{"compound": "CoRu4Zr5", "space_group": "P4/mmm, no. 123", "method": "r2SCAN + spin-orbit coupling", "cobalt orbital moment m_orb for S ∥ c [μB]": 0.053, "local orbital moment on Co for spin quantisation along the a axis [μB]": 0.053}
{"compound": "HfO4Zr", "space_group": "Pc, no. 7", "system": "(F_O + V_Hf) complex, ordered alloy structure", "method": "r2SCAN", "remark": "the host may rearrange around F_O–v_Hf(0); F_O–v_Hf can rearrange into a lower defect; the host may rearrange around v_Hf(-1); v_Hf can rearrange into a lower defect", "binding energy of the complex (positive if bound) for F_O^{•} + V_Hf′ ⇌ (F_O-V_Hf)^{×} [eV]": 0.88}
{"compound": "Ca6HfS8", "space_group": "Fm-3m, no. 225", "method": "PET-OMat-S (machine-learned potential)", "lowest zone-center optical phonon frequency (negative if imaginary) [cm-1]": 89.37, "average lattice thermal conductivity at 300 K [W/m-K]": 4.516, "lattice thermal conductivity (κxx + κyy + κzz)/3 at 300 K with one isotope per element [W/m-K]": 4.583}
{"compound": "AmCs2I6Li", "space_group": "Fm-3m, no. 225", "method": "r2SCAN+rVV10", "cell volume per atom [Å^3/atom]": 42.8}
{"compound": "Ca3Ge2Si2", "space_group": "C2/m, no. 12", "method": "r2SCAN", "unscreened Drude plasma energy [eV]": 2.72, "minimum unscreened plasma energy over polarizations [eV]": 1.75, "first (lowest) plasmon energy [eV]": 13.78, "absorptance averaged over the solar spectrum in the opaque limit [%]": 54, "luminous transmittance of a 10 nm thick film [%]": 34, "bandwidth of hyperbolic dispersion [eV]": 0.29}
{"compound": "In5Bi3S3", "space_group": "Pmm2", "method": "PBEsol", "remark": "doubtful", "n at 589 nm": 3.176}
{"compound": "Cs3H5Ni", "space_group": "P4/mbm, no. 127", "method": "r2SCAN", "E_coh [eV per atom]": 2.29, "theoretical density [g/cm^3]": 3.84}
{"compound": "O3VY", "space_group": "Imma, no. 74", "method": "r2SCAN+U shifted to the HSE06 gap", "computed absorption edge offset above Eg [eV]": 0.13, "optical absorption edge at 10 μm⁻¹ (direct transitions only) [eV]": 2.83, "direct optical absorption coefficient α at λ = 589 nm [per μm]": 0.00, "photovoltaic efficiency limit of a 0.5 μm film from direct optical transitions [%]": 7.3}
{"compound": "chalcopyrite GeP2Zn", "space_group": "I-42d, no. 122", "system": "T/K = 600", "method": "r2SCAN", "third-order anharmonic force in classically sampled thermal configurations as a percent of the harmonic force": 23, "percentage share of four-phonon interactions in the scattering of heat-conducting phonons": 16, "percentage contribution of tunneling to thermal conductivity": 1}
{"compound": "K4CdBi2", "space_group": "R-3m", "system": "(11-20) surface, 12.2 Å film", "method": "LDA", "conduction band minimum below the vacuum level [eV]": 2.94}
{"compound": "HgPbS2", "space_group": "P-4m2, no. 115", "method": "LDA", "conduction-band effective mass [m₀]": 0.26}
{"compound": "Al2AsMnO8", "space_group": "Cmmm, no. 65", "method": "r2SCAN+U", "cell volume per atom [Å^3/atom]": 9.1}
{"compound": "Al6N5O2Rb", "space_group": "P-4m2, no. 115", "method": "r2SCAN+rVV10", "shear modulus μ [GPa]": 84, "Young's modulus [GPa]": 214}
{"compound": "wurtzite AlSb", "method": "r2SCAN+rVV10", "shear modulus μ [GPa]": 31.5, "Young's modulus [GPa]": 79.8, "ν": 0.27, "theoretical density [g/cm^3]": 4.23, "bulk modulus −V(∂P/∂V) [GPa]": 57.3, "universal anisotropy index A^U": 0.25, "lab value": "AlSb (F-43m): shear modulus = 33 GPa (polycrystal, 298 K), Young's modulus = 83 GPa (polycrystal, 298 K), density = 4.26 g/cm³ (300 K), bulk modulus = 58.2 GPa; AlSb (zincblende, F-43m): Poisson's ratio = 0.33"}
{"compound": "Br6KLuRb2", "space_group": "Fm-3m, no. 225", "method": "r2SCAN + spin-orbit coupling", "spin splitting ΔEVB [meV]": 0.00, "valence-band spin-splitting constant [eV Å]": 0.00, "conduction band spin-splitting energy [meV]": 0.00, "spin-splitting coefficient αCB [eV Å]": 0.00}
{"compound": "Cu2F8GdNa", "space_group": "I422, no. 97", "method": "r2SCAN", "net spin moment [μ_B/atom]": 0.42}